First-principles data

MgLa3O (Pm-3m, no. 221) | DFT-PBEsol (remark: without LO-TO splitting) | top optical phonon 341 cm⁻¹
TeCl3 (Cm, no. 8) | rVV10 (remark: without LO-TO splitting) | top optical phonon 294 cm⁻¹
CClN (Pmmn, no. 59) | PET-OMat-S+D3(BJ) (machine-learned potential) (remark: without LO-TO splitting) | top optical phonon 2238 cm⁻¹ [measured: highest zone-centre phonon = 2210 cm⁻¹ (polycrystal, 78 K, Raman)]
AuAlS2 (P2/c, no. 13) | DFT-PBEsol (remark: without LO-TO splitting) | top optical phonon 442 cm⁻¹